First-principles data

Formula	Symmetry	Case	lab value	Functional	Remark	Result
wurtzite-derived Mg2SbN3	Cmc21	N vacancy, site 8b at 0.16 0.17 0.39	-	r²SCAN with HSE06 band edges	further charges may be stable	transition level above valence band (+1/0) 2.66 eV; transition level below conduction band (+1/0) 0.04 eV
K3Tl3PbBr8	#166	-	-	r²SCAN+rVV10	-	formation energy -1.4 eV/atom
Ir(111) in contact with Y2Si2O7(110)	-	-	-	r²SCAN+rVV10	this method failed a lab check: a work of adhesion's change between two substrates	work of separation 1.12 J/m²; work of adhesion (at most twice the metal's surface energy) 1.12 J/m²; contact angle 128 degrees
Sr8AuN4	#166	-	-	r²SCAN+rVV10	-	volume 28 Å³/atom
Fr2AgGaF6	#225	-	-	DFT-r2SCAN	-	electron density of states mass 0.43 m_e; effective density of conduction states at 300 K 7e+18 per cm³; distance to the next conduction band 4.02 eV; hole mass 3.0 m_e; hole density of states mass 13 m_e; effective density of valence states at 300 K 1.2e+21 per cm³
TiN(100)–single-layer WSSe (S side down) interface	-	-	-	r²SCAN+rVV10 with HSE06 band edges	this method failed a lab check: a barrier's change between two contacts, against spectra	electron barrier 0.133 eV; hole barrier 1.80 eV
LiCaRuGa3	R3m	+1.5% biaxial strain in the (0001) plane	-	DFT-r2SCAN	-	lowest optical phonon at the zone centre (negative if imaginary) 113.1 cm⁻¹
Be3CdTe4	#8	-	-	DFT-r2SCAN	-	mean distance from Cd to its 4 nearest neighbours 2.742 Å; mean distance from Be to its 4 nearest neighbours 2.501 Å
Ba2CaAs2	P21/c	-	-	r²SCAN+rVV10	-	mean Bader basin volume (Ba) 31.8 Å³; mean Bader basin volume (Ca) 15.2 Å³; mean Bader basin volume (As) 48.5 Å³
vertical CH/ZrSeS heterostructure of monolayers	-	-	-	r²SCAN+rVV10	unreliable, as it has next to no gap	binding energy 13.6 meV/Å²; spacing 2.73 Å; interface dipole -0.409 eV
TiNb3	#166	-	-	DFT-r2SCAN	-	formation energy 0.0 eV/atom
SrAg3F6	Cmmm	-	-	DFT-r2SCAN	-	Neel temperature 8.5 K; mean field temperature 11 K; Curie Weiss temperature 0.27 K; magnon bandwidth 10 meV; fastest magnon speed 3.8 km/s; slowest magnon speed 0.93 km/s
HgCd2S3	Cmc21	holes	-	r²SCAN + SOC	The undoped crystal's own electrons and holes change the coefficient by 10 μV/K or more up to 10¹⁸ per cm³ at 900 K, and the second set's often at heavier doping and lower temperature too. Those values hang on the gap, and on giving electrons and holes the same relaxation time. r2SCAN usually makes a gap too narrow. HSE06 gives these bands a gap of 1.60 eV	Seebeck coefficient at 300 K (doping 1e+18 per cm³) 567 μV/K; Seebeck coefficient at 300 K (doping 1e+19 per cm³) 370 μV/K; Seebeck coefficient at 300 K (doping 1e+20 per cm³) 188 μV/K; Seebeck coefficient at 300 K (doping 1e+21 per cm³) 63 μV/K
MoCrFe4	F-43m	-	-	DFT-r2SCAN	-	mean Bader charge (Mo) 0.27 e; mean Bader charge (Cr) 0.60 e; mean Bader charge (Fe) -0.22 e
FeCoNiAl	#216	Mn on the Co site (Mn_{Co}), 1 in 8	-	DFT (LDA)	doubtful: it includes the strain energy of another functional's geometry	substitution energy 0.6 eV
MgMnO3	#148	-	ordered moment = 2.527 μB (for Mn, 3 K, powder neutron diffraction)	r²SCAN+U	-	largest atomic moment 2.64 μB; magnetisation 0.72 T; lead of parallel spins over the best other order 2 meV per magnetic atom
LiMg15Al2Te18	#2	Na on the Mg site (Na_{Mg})	-	r²SCAN, against HSE06's band edges	-	defect's donor level, below the conduction-band bottom 1.05 eV; defect's deepest level, from the nearer band edge 1.05 eV; defect's acceptor level, above the valence-band top 1.34 eV
Hf4CoNiP2	Pm	-	-	DFT-r2SCAN	-	electrons per atom (filled shells, Hf 5d) 3.1; band centre from the Fermi level (filled shells, Hf 5d) -2.42 eV; electrons per atom (filled shells, Co 3d) 7.9; band centre from the Fermi level (filled shells, Co 3d) -1.99 eV; electrons per atom (filled shells, Ni 3d) 8.8; band centre from the Fermi level (filled shells, Ni 3d) -2.47 eV
GeSeS	#25	-	-	r²SCAN+rVV10	-	mean on site force constant (Ge) 227 N/m; mean on site force constant (Se) 133 N/m; mean on site force constant (S) 136 N/m
Ir5In2B4	#8	-	-	DFT-r2SCAN	-	permittivity at 633 nm (ε1) 10; permittivity at 633 nm (ε2) 17
VFe5	#10	-	-	PET-OMat-S (machine-learned potential)	-	highest zone-centre vibration of the computed cell 305.4 cm⁻¹
ZrTa2W8	#12	-	-	DFT-r2SCAN	-	bulk modulus 263 GPa
BiTiGeO6	#163	-	-	DFT-r2SCAN	-	unscreened plasma energy of free electrons 2.24 eV; least unscreened plasma energy over polarisations 1.90 eV; lowest plasmon 1.07 eV; width of clear window above plasmon 0.00 eV; sunlight absorbed by an opaque piece 75 %; daylight through a 10 nm film 68 %
FePdGa2	#123	-	-	DFT-r2SCAN	-	states at the Fermi level per eV per atom of its element (Fe 3d) 0.64; states at the Fermi level per eV per atom of its element (Pd 4d) 0.16; states at the Fermi level per eV per atom of its element (Ga 4s) 0.032; states at the Fermi level per eV per atom of its element (Ga 4p) 0.15
KSr3PtO6	#167	-	-	DFT-r2SCAN	-	electrons per atom (filled shells, K 3p) 5.9; band centre from the Fermi level (filled shells, K 3p) -12.32 eV; electrons per atom (filled shells, Pt 5d) 7.4; band centre from the Fermi level (filled shells, Pt 5d) -4.30 eV; electrons per atom (filled shells, O 2p) 5.1; band centre from the Fermi level (filled shells, O 2p) -2.24 eV
HfIrPtZn	#216	-	-	DFT-r2SCAN	-	reflectance (450 nm) 36 %; reflectance (550 nm) 39 %; reflectance (633 nm) 54 %; reflectance (650 nm) 55 %
CoPt2Cu2Al	#42	at 6 GPa	-	DFT-PBEsol	-	volume 13 Å³/atom
MgHgSn2P4	#82	+1.6% uniaxial strain along [001]	-	DFT-PBEsol	-	lowest optical phonon at the zone centre (negative if imaginary) 50.60 cm⁻¹
vertical WTe2/MoSe2 heterostructure of monolayers	-	-	-	r²SCAN+rVV10 with HSE06 band edges	this method failed a lab check: barrier for holes	hole barrier from the lower sheet into the upper -0.826 eV
alpha-gallium nitride	-	In–Sc complex (In_{Ga}–Sc_{Ga})	-	DFT-HSE06	-	net spin moment (charge 0) 0 μB
Ca4NAsTe	Cmcm	-	-	DFT-PBEsol	-	hole mass (harmonic mean over directions) 0.273 m_e; shear modulus (Hill average) 35.80 GPa; Young's modulus (Hill average) 88.01 GPa; Poisson's ratio (Hill average) 0.229; longitudinal speed of sound in a polycrystal 5.225 km/s
CsZnTlF4	#42	-	-	DFT (LDA)	-	mean electron effective mass 0.55 m_e